DFT results

crystal & symmetry & case & functional & result & experimental value \\
\hline
AcAuPb & P63mc & - & r²SCAN & total magnetic moment per atom 0.00 μ_B/atom & - \\
Ag$_2$ZnBr$_4$ & Fd$\bar{3}$m & - & PBEsol & total magnetic moment per atom 0.00 μ_B/atom & - \\
Ag$_2$CuMnO$_4$ & C2/m & - & r²SCAN+U & volume 12.1 Å³/atom & - \\
Li$_2$Mg$_2$S$_3$ & R$\bar{3}$m & gap: HSE06, wavelength: 589, thickness: 500 & an independent-particle absorption spectrum (r²SCAN, shifted to HSE06's gap) & computed optical absorption edge minus bandgap 0.27 eV; refractive index at a wavelength of 589 nm 2.21; double refraction for 589 nm light 0.004 & - \\
RuSb$_3$ & Im$\bar{3}$ & - & r²SCAN & computed bandgap 0.00 eV & - \\
WC-type TaAs & - & - & PBEsol & density 12.49 g/cc; average distance from each atom to its closest neighbor 2.603 Å; lattice parameter a 3.371 Å; unit cell dimension c 3.456 Å; average distance from the As site to its 6 nearest neighbors 2.603 Å & - \\
L12 TiPd$_3$ & - & - & SevenNet-0 (machine-learned potential) & volume 15.2 Å³/atom & volume 13.94 Å³/atom (diffraction) \\
KB$_3$F$_9$(BF$_4$) & R3 & - & r²SCAN & density 2.20 g/cc; energy above the convex hull of competing phases 23 meV/atom; E$_{coh}$ per atom 5.12 eV/atom & - \\